r²SCAN gives V6GaSb in Pm-3, no. 200 a density of states within about 0.2 eV of the Fermi level of 1.473 states/eV per atom.
r²SCAN gives the (110) surface of LaCr4Al8 in I4/mmm (ending in 2 Cr over 2 Al and, on the other side, ending in 2 Al over 2 Al and LaCr2) a mean surface energy of 1.72 J/m² and a mean tensile surface stress averaged over directions of 1.0 N/m.
r2SCAN and HSE06 gives Sr3IrO6 in R-3, no. 148 a static dielectric constant of 12.
r2SCAN+rVV10 predicts that ordered Ba0.5Sr0.5AgP in P-3m1, no. 164 (T/K = 600) has a frequency below which heat is carried in 100 nm grains (50%) of 65 cm-1 and a frequency below which heat is carried in 100 nm grains (90%) of 124 cm-1.
r²SCAN predicts that ZrIr4Zn2Sn in P4/mmm has a plasma frequency of 4.12 eV, a rms Fermi velocity of 6.37 ×10⁵ m/s, a resistivity times mean free path of 20.0 ×10⁻¹⁶ Ω m², a lowest plasma frequency of 3.61 eV, a highest plasma frequency of 4.99 eV and a resistivity times mean free path along best axis of 12.5 ×10⁻¹⁶ Ω m².
r²SCAN predicts that CuMnGaS3 in Cm, no. 8 has a bulk modulus of 75 GPa.
r²SCAN gives Hf5O2N5 in Cm a states at the Fermi level per eV per atom of its element (Hf 5d) of 0.15, a states at the Fermi level per eV per atom of its element (O 2p) of 0.019 and a states at the Fermi level per eV per atom of its element (N 2p) of 0.034.
r²SCAN gives xenotime erbium phosphate (T/K = 300) a lattice thermal conductivity within one 100 nm grain (a) of 8.0 W/(m K), a lattice thermal conductivity within one 100 nm grain (b) of 8.0 W/(m K) and a lattice thermal conductivity within one 100 nm grain (c) of 9.8 W/(m K).
r²SCAN predicts that Ni2Rh5Ir2 in P-1, no. 2 has a mean Bader basin volume (Ni) of 10.1 Å³, a mean Bader basin volume (Rh) of 13.7 Å³ and a mean Bader basin volume (Ir) of 15.2 Å³.
r²SCAN gives PdSn4 in Ccce, no. 68 a highest phonon frequency of 157 cm-1, a mean phonon frequency of 98 cm-1, a Debye temperature of the mean phonon frequency of 188 K, a widest phonon gap of 0 cm-1, a zero point energy of 18.2 meV/atom and an isochoric specific heat at 298 K of 0.210 J/(g K). Measurements on it find a Debye temperature of 206 K (orthorhombic Ccca, single crystal, calorimetric, low-temperature specific heat).
r²SCAN gives Ca2MgIr3Ga4 in P-4m2 a states at the Fermi level of 0.44 per eV per atom.
PBEsol+U gives pyrochlore Lu2Ru2O7 a strongest infrared line of 591 cm-1, a strongest infrared line's intensity of 5132 km/mol, a total infrared intensity of 11122 km/mol and a highest polar longitudinal frequency of 701 cm-1.
r2SCAN+rVV10 shifted to the HSE06 gap predicts that Y2ZrS5 in Cmcm, no. 63 has a refractive index at long wavelengths of 2.42, an electronic permittivity of 5.85, a refractive index at 589 nm of 2.62, a birefringence at long wavelengths of 0.115, a birefringence at 589 nm of 0.158 and an onset of direct absorption at 1 per μm of 2.76 eV.
HSE06 gives substitutional La on the Ti site at the C49-TiSi2(010)/Si0.5Ge0.5(001) interface (1.62×10¹⁴ atoms/cm²) (remark: a lone dopant may differ; an idealized interface; the same calculation in r2SCAN failed its lab check) an energy relative to the main interface site (in place of Ti, in the second atomic layer of C49-TiSi2) of 0.00 eV and an energy relative to the main interface site (in place of Ti, in the interior of C49-TiSi2) of 3.40 eV.
AM05 gives Hf4Fe3Pt in Pmmm, no. 47 (FM spin arrangement) (remark: doubtful: it includes the strain energy of another functional's geometry) a formation energy of -0.5 eV per atom.
r²SCAN predicts that the (131) face of Ta2VC3 in C2/m, no. 12 has a surface energy of 1.6 J/m².
r2SCAN with HSE06 band edges gives a substitutional Si impurity at the B site in Sr2CaBN3 in P4/mmm, no. 123 (at the chemical potential limit most favorable to the defect) (remark: further charges may be stable) a formation energy with Fermi level in mid gap of 2.67 eV.
PBEsol gives Li2PbGeS3Se in Cm, no. 8 a volume of 21 Å³ per atom.
rVV10 predicts that crystalline borazine (BNH2) has a hole mass (harmonic mean over directions) of 4.699 m_e.
r²SCAN gives Hf6Rh7Ga16 in Fm-3m an electrons per atom (filled shells, Hf 5d) of 3.1, a band centre from the Fermi level (filled shells, Hf 5d) of -2.17 eV, an electrons per atom (filled shells, Rh 4d) of 8.4, a band centre from the Fermi level (filled shells, Rh 4d) of -2.84 eV, an electrons per atom (filled shells, Ga 4s) of 1.0 and a band centre from the Fermi level (filled shells, Ga 4s) of -7.29 eV.
r²SCAN gives Ca4Ag5Zn2 in P2/m, no. 10 a states at the Fermi level per eV per atom of its element (Ca 3d) of 0.43, a states at the Fermi level per eV per atom of its element (Ag 4d) of 0.027 and a states at the Fermi level per eV per atom of its element (Zn 3d) of 0.006.
PBEsol gives Co2NiCu in P21/m a bulk modulus of 217 GPa.
r²SCAN gives Zr6Ru5Pd in Immm, no. 71 a plasma frequency of 3.35 eV, a rms Fermi velocity of 3.33 ×10⁵ m/s, a resistivity times mean free path of 16.5 ×10⁻¹⁶ Ω m², a lowest plasma frequency of 3.23 eV, a highest plasma frequency of 3.43 eV and a resistivity times mean free path along best axis of 14.9 ×10⁻¹⁶ Ω m².
r2SCAN + spin-orbit coupling gives holes in γ-MoC in P-6m2 (remark: The undoped crystal's own electrons and holes change the coefficient by 10 μV/K or more up to 10²¹ per cm³ at 300 K, up to 10²¹ at 600 K and up to 10²¹ at 900 K, and the second set's often at heavier doping and lower temperature too. Those values hang on the overlap, and on giving electrons and holes the same relaxation time. r2SCAN can close a real gap. HSE06 gives these bands no gap) a Seebeck coefficient at 300 K (doping 1e+18 per cm³) of 6 μV/K, a Seebeck coefficient at 300 K (doping 1e+19 per cm³) of 6 μV/K, a Seebeck coefficient at 300 K (doping 1e+20 per cm³) of 6 μV/K and a Seebeck coefficient at 300 K (doping 1e+21 per cm³) of 6 μV/K.
r2SCAN+rVV10 gives a film of tetragonal TeO2 (110) on rhombohedral YOF (0001) a work of separation of 0.452 J/m², a shortest distance across of 2.36 Å and an interface dipole of -0.353 eV.
r2SCAN+rVV10 gives PdB2S4O16 in P-1, no. 2 a mean Bader basin volume (Pd) of 16.5 Å³, a mean Bader basin volume (B) of 1.1 Å³, a mean Bader basin volume (S) of 3.6 Å³ and a mean Bader basin volume (O) of 15.0 Å³.
r2SCAN shifted to the HSE06 gap gives SrGe6N8 in Imm2, no. 44 a refractive index at 589 nm (along a) of 2.22, a refractive index at 589 nm (along b) of 2.25 and a refractive index at 589 nm (along c) of 2.22.
r²SCAN gives Nb2O5 (niobium pentoxide) in C2, no. 5 a calculated non-polar reference's band gap of 1.62 eV.
r2SCAN + spin-orbit coupling predicts that KZrSnF7 in Pmna, no. 53 has a valence spin splitting of 0.00 meV, a valence spin splitting coefficient α of 0.00 eV Å, a conduction spin splitting of 0.00 meV and a conduction spin splitting coefficient α of 0.00 eV Å.
MACE-MPA-0 (machine-learned potential) gives Ti2Mo2CN in Imm2 a bulk modulus of 218 GPa.
optB88-vdW predicts that ScGe2SbTe5 in Cm, no. 8 has a lowest optical phonon at the zone centre (negative if imaginary) of -28.60 cm⁻¹.
r²SCAN predicts that Zr3Mn2Ag in P4/mmm (remark: metallic, and in good metals electrons carry most of the heat) has a bulk over shear modulus of 2.33, a longitudinal sound speed of 4.46 km/s, a transverse sound speed of 2.33 km/s, a mean sound speed of 2.61 km/s, a Debye temperature of 289 K and a minimum lattice thermal conductivity of 0.70 W/(m K).